Calculated properties

DFT-PBEsol gives FeGa3 (iron trigallide) (P42/mnm) an a of 6.176 Å and a c-axis length of 6.459 Å. Experiment gives FeGa3 (P42/mnm) a = 6.267, c = 6.56 Å (tetragonal, powder XRD).

DFT (r2SCAN) predicts that Ba2ZnV2O8 (P21/c) has an a of 7.943 Å, a lattice constant b of 16.186 Å and a c-axis length of 6.153 Å.

hybrid DFT (HSE06) gives Ba2SnPbO6 (C2/m) (uniaxially strained by -1% along [100]) an a of 10.16 Å, a lattice constant b of 5.939 Å, a c-axis length of 5.947 Å, a mass density of 7.877 g cm⁻³, an avg. NN distance rNN of 2.200 Å and a shortest Ba nearest-neighbour distance of 2.723 Å.

DFT-PBE gives Lu5Si3 (P63/mcm) an a of 8.226 Å and a c-axis length of 6.158 Å. Measurements on it find a = 8.21, c = 6.14 Å (Mn5Si3 type).

DFT (r2SCAN) predicts that AgInSeTe (R3m) has an a of 4.483 Å, a c-axis length of 21.59 Å, a mass density of 5.691 g cm⁻³, an avg. NN distance rNN of 2.718 Å and a mean Se–neighbor distance (4 nearest neighbors) of 2.760 Å.

DFT (r2SCAN) predicts that In6P4AsSb (P3m1) has an a of 4.263 Å and a c-axis length of 21.11 Å.

r²SCAN+D3(BJ) predicts that Hf2SnS4Se2 (P-3m1) has an a of 3.685 Å, a c-axis length of 18.05 Å, a mass density of 5.960 g cm⁻³ and an avg. NN distance rNN of 2.590 Å.

DFT-PBEsol predicts that γ-caesium lead triiodide (Pnma) has an a of 8.968 Å, a lattice constant b of 12.386 Å and a c-axis length of 8.354 Å. In experiments on it, a = 8.864, b = 12.484, c = 8.578 Å (295 K, diffraction, on the paper's own axes).

DFT (r2SCAN) gives 1T-platinum ditelluride (uniaxially strained by -0.5% along [11-20]) an a of 4.046 Å, a c-axis length of 5.537 Å, a mass density of 9.558 g cm⁻³, an avg. NN distance rNN of 2.703 Å, a shortest Pt nearest-neighbour distance of 2.703 Å and a distance from Pt to its farthest first-shell neighbor of 2.708 Å. Experimentally, unstrained PtTe2 (hexagonal, P-3m1) has a = 4, c = 5.19 Å. Experimentally, unstrained PtTe2 (moncheite, P-3m1) has a density of 10.16 g/cm³.

DFT (r2SCAN) gives stannite copper cadmium tin selenide (I-42m) (uniaxially strained by +3% along [001]) an a of 5.785 Å, a c-axis length of 11.81 Å, a mass density of 5.662 g cm⁻³, an avg. NN distance rNN of 2.477 Å, a shortest Cd nearest-neighbour distance of 2.662 Å and a distance from Cd to its farthest first-shell neighbor of 2.662 Å. Experimentally, unstrained Cu2CdSnSe4 (I-42m) has a = 5.834, c = 11.404 Å (diffraction). Experimentally, unstrained Cu2CdSnSe4 (tetragonal, I-42m) has a density of 5.77 g/cm³.

rVV10 gives C11H17NO3 (P1) (uniaxially strained by +0.75% along [001]) an a of 5.718 Å, a lattice constant b of 6.406 Å, a c-axis length of 8.397 Å, a mass density of 1.320 g cm⁻³, an avg. NN distance rNN of 1.164 Å and a shortest H nearest-neighbour distance of 1.080 Å.

MS2 predicts that hcp Tc (P63/mmc) has an a of 2.726 Å and a c-axis length of 4.375 Å. When it is measured, a = 2.738, c = 4.394 Å (hP2, 298 K).